First-principles data

formula & space group & measured & functional & result \\
\hline
Fe$_4$RuIr$_5$ & P4/mmm & - & r2SCAN & Drude plasma frequency 4.15 eV; RMS Fermi velocity 3.83 ×10⁵ m/s; λ × ρ$_0$ 11.9 ×10⁻¹⁶ Ω m²; lowest free-carrier plasma energy 2.75 eV; ħω_p (max) 4.69 eV; resistivity–mean free path product along the best axis 9.56 ×10⁻¹⁶ Ω m² \\
AuSn$_2$As$_3$ & Cc & - & r2SCAN+rVV10 & Drude plasma frequency 1.32 eV; RMS Fermi velocity 4.79 ×10⁵ m/s; λ × ρ$_0$ 142 ×10⁻¹⁶ Ω m²; lowest free-carrier plasma energy 0.95 eV; ħω_p (max) 1.72 eV; resistivity–mean free path product along the best axis 85.8 ×10⁻¹⁶ Ω m² \\
Ta4Nb4Pt & I4/mmm & - & r2SCAN & Drude plasma frequency 4.96 eV; RMS Fermi velocity 4.63 ×10⁵ m/s; λ × ρ$_0$ 10.4 ×10⁻¹⁶ Ω m²; lowest free-carrier plasma energy 4.49 eV; ħω_p (max) 5.80 eV; resistivity–mean free path product along the best axis 7.72 ×10⁻¹⁶ Ω m² \\
Ni$_2$Pt$_6$Ga & P4$_2$/mnm & - & r2SCAN & Drude plasma frequency 4.26 eV; RMS Fermi velocity 3.80 ×10⁵ m/s; λ × ρ$_0$ 11.4 ×10⁻¹⁶ Ω m²; lowest free-carrier plasma energy 4.22 eV; ħω_p (max) 4.34 eV; resistivity–mean free path product along the best axis 10.1 ×10⁻¹⁶ Ω m² \\
MgAu2Sn & Pm & - & r2SCAN & Drude plasma frequency 6.77 eV; RMS Fermi velocity 10.3 ×10⁵ m/s; λ × ρ$_0$ 11.8 ×10⁻¹⁶ Ω m²; lowest free-carrier plasma energy 6.36 eV; ħω_p (max) 7.35 eV; resistivity–mean free path product along the best axis 10.3 ×10⁻¹⁶ Ω m² \\
Ca3Y3Si4 & Amm2 & - & r2SCAN & Drude plasma frequency 1.70 eV; RMS Fermi velocity 2.42 ×10⁵ m/s; λ × ρ$_0$ 43.6 ×10⁻¹⁶ Ω m²; lowest free-carrier plasma energy 1.26 eV; ħω_p (max) 2.02 eV; resistivity–mean free path product along the best axis 32.0 ×10⁻¹⁶ Ω m² \\
CoSi$_4$ & P3$_1$21 & - & r2SCAN & Drude plasma frequency 2.31 eV; RMS Fermi velocity 2.97 ×10⁵ m/s; λ × ρ$_0$ 31.4 ×10⁻¹⁶ Ω m²; lowest free-carrier plasma energy 2.26 eV; ħω_p (max) 2.42 eV; resistivity–mean free path product along the best axis 30.9 ×10⁻¹⁶ Ω m² \\
TaNi2Ru & I4/mmm & - & r2SCAN & Drude plasma frequency 3.61 eV; RMS Fermi velocity 4.07 ×10⁵ m/s; λ × ρ$_0$ 17.7 ×10⁻¹⁶ Ω m²; lowest free-carrier plasma energy 3.53 eV; ħω_p (max) 3.76 eV; resistivity–mean free path product along the best axis 17.1 ×10⁻¹⁶ Ω m² \\
Ca3Cu4Ga4 & I-43m & - & r2SCAN & Drude plasma frequency 3.92 eV; RMS Fermi velocity 4.84 ×10⁵ m/s; λ × ρ$_0$ 16.9 ×10⁻¹⁶ Ω m² \\
TaS2 & R-3m & TaS2 (P63/mmc): plasma energy 2.98 eV (single crystal, in the basal plane, in-plane reflectivity) & r2SCAN+rVV10 & Drude plasma frequency 4.74 eV; RMS Fermi velocity 6.18 ×10⁵ m/s; λ × ρ$_0$ 14.0 ×10⁻¹⁶ Ω m²; lowest free-carrier plasma energy 1.44 eV; ħω_p (max) 5.72 eV; resistivity–mean free path product along the best axis 9.66 ×10⁻¹⁶ Ω m² \\
La$_4$ZrZn$_5$ & P4/mmm & - & r2SCAN & Drude plasma frequency 3.36 eV; RMS Fermi velocity 3.36 ×10⁵ m/s; λ × ρ$_0$ 17.1 ×10⁻¹⁶ Ω m²; lowest free-carrier plasma energy 1.97 eV; ħω_p (max) 3.88 eV; resistivity–mean free path product along the best axis 13.3 ×10⁻¹⁶ Ω m² \\
Co$_2$Rh$_4$Ir$_3$ & C2/m & - & r2SCAN & Drude plasma frequency 3.58 eV; RMS Fermi velocity 2.59 ×10⁵ m/s; λ × ρ$_0$ 11.1 ×10⁻¹⁶ Ω m²; lowest free-carrier plasma energy 3.24 eV; ħω_p (max) 3.95 eV; resistivity–mean free path product along the best axis 9.30 ×10⁻¹⁶ Ω m² \\
CeNi2Sn2 & I4/mmm & - & r2SCAN & Drude plasma frequency 3.61 eV; RMS Fermi velocity 3.52 ×10⁵ m/s; λ × ρ$_0$ 14.9 ×10⁻¹⁶ Ω m²; lowest free-carrier plasma energy 3.29 eV; ħω_p (max) 3.76 eV; resistivity–mean free path product along the best axis 14.1 ×10⁻¹⁶ Ω m² \\
MgPtAl5 & P4/mmm & - & r2SCAN & Drude plasma frequency 6.24 eV; RMS Fermi velocity 9.21 ×10⁵ m/s; λ × ρ$_0$ 12.3 ×10⁻¹⁶ Ω m²; lowest free-carrier plasma energy 5.87 eV; ħω_p (max) 6.42 eV; resistivity–mean free path product along the best axis 11.6 ×10⁻¹⁶ Ω m² \\
Ti8C4N & R-3m & - & r2SCAN & Drude plasma frequency 2.40 eV; RMS Fermi velocity 2.64 ×10⁵ m/s; λ × ρ$_0$ 24.7 ×10⁻¹⁶ Ω m²; lowest free-carrier plasma energy 1.83 eV; ħω_p (max) 2.64 eV; resistivity–mean free path product along the best axis 20.5 ×10⁻¹⁶ Ω m² \\
Mg$_2$ZnIn & P4/mmm & - & r2SCAN & Drude plasma frequency 8.97 eV; RMS Fermi velocity 13.4 ×10⁵ m/s; λ × ρ$_0$ 8.49 ×10⁻¹⁶ Ω m²; lowest free-carrier plasma energy 8.93 eV; ħω_p (max) 8.99 eV; resistivity–mean free path product along the best axis 8.45 ×10⁻¹⁶ Ω m² \\